{"compound": "LiHfIrGe", "space_group": "F-43m, no. 216", "method": "RPA@r2SCAN", "remark": "doubtful: it includes the strain energy of another functional's geometry", "formation energy from the elements [eV/atom]": -0.76}
{"compound": "ZnIn2GeN4", "space_group": "Pc", "method": "r2SCAN+rVV10", "formation energy from the elements [eV/atom]": -0.26}
{"compound": "CaPd2CuAs", "space_group": "P4/nmm, no. 129", "method": "r²SCAN", "formation energy from the elements [eV/atom]": -0.67}
{"compound": "CrNiGe", "space_group": "P-62m, no. 189", "method": "r²SCAN", "formation energy from the elements [eV/atom]": -0.22}
{"compound": "La2CuSi", "space_group": "Fm-3m, no. 225", "method": "BLYP", "formation energy from the elements [eV/atom]": -0.34}
{"compound": "La3Pt3Ga", "space_group": "C2/m, no. 12", "method": "r²SCAN", "formation energy from the elements [eV/atom]": -1.16}
{"compound": "CrCoIr6", "space_group": "P-6m2, no. 187", "method": "r²SCAN", "formation energy from the elements [eV/atom]": -0.08}
{"compound": "CaMn3O6", "space_group": "R3, no. 146", "method": "HSE", "formation energy from the elements [eV/atom]": -2.04}
{"compound": "Ti3Pt2PdCu2Al", "space_group": "Amm2, no. 38", "method": "r2SCAN+rVV10+SOC", "remark": "doubtful: it includes the strain energy of another functional's geometry", "formation energy from the elements [eV/atom]": -0.65}
{"compound": "Hg5Tl2Te", "space_group": "Cm, no. 8", "method": "r²SCAN", "formation energy from the elements [eV/atom]": -0.10}
{"compound": "BaAl2I8", "space_group": "P-4n2, no. 118", "method": "r²SCAN", "formation energy from the elements [eV/atom]": -1.16}
{"compound": "ScAgZnIn", "space_group": "F-43m", "method": "r²SCAN", "formation energy from the elements [eV/atom]": -0.31}
{"compound": "TaPt2SSe5", "space_group": "P3m1, no. 156", "method": "HSE06+D3(BJ)", "formation energy from the elements [eV/atom]": -0.59}
{"compound": "La2InTe", "space_group": "Cmcm", "method": "r2SCAN+rVV10", "formation energy from the elements [eV/atom]": -1.25}
{"compound": "AlB2-type niobium diboride", "space_group": "P6/mmm, no. 191", "experiment": "formation enthalpy -251 kJ/mol", "method": "GGA-PBEsol", "formation energy from the elements [eV/atom]": -0.79}
{"compound": "CsAg2Cl3", "space_group": "Immm", "method": "WC", "formation energy from the elements [eV/atom]": -1.10}
{"compound": "BeCd4Se2Te3", "space_group": "Cm", "method": "HSE", "formation energy from the elements [eV/atom]": -0.63}
{"compound": "K2AuH", "space_group": "R-3m, no. 166", "method": "PET-MAD-S 1.6 (machine-learned potential)", "formation energy from the elements [eV/atom]": -0.22}
{"compound": "BaIrAl4", "space_group": "Pmma, no. 51", "method": "r2SCAN+SOC", "remark": "doubtful: it includes the strain energy of another functional's geometry", "formation energy from the elements [eV/atom]": -0.60}
{"compound": "Sr2CoO4", "space_group": "C2/m", "method": "r2SCAN+U", "formation energy from the elements [eV/atom]": -2.27}
{"compound": "MgHg3S4", "space_group": "I-42m, no. 121", "method": "r2SCAN+rVV10", "formation energy from the elements [eV/atom]": -0.55}
{"compound": "Ba2CaWN4", "space_group": "Pbca, no. 61", "method": "r²SCAN", "formation energy from the elements [eV/atom]": -1.21}
{"compound": "strontium gallate", "space_group": "P21, no. 4", "method": "r²SCAN", "formation energy from the elements [eV/atom]": -2.45}
{"compound": "BaCuTeF", "space_group": "P4/nmm", "method": "GGA-PBEsol", "formation energy from the elements [eV/atom]": -1.94}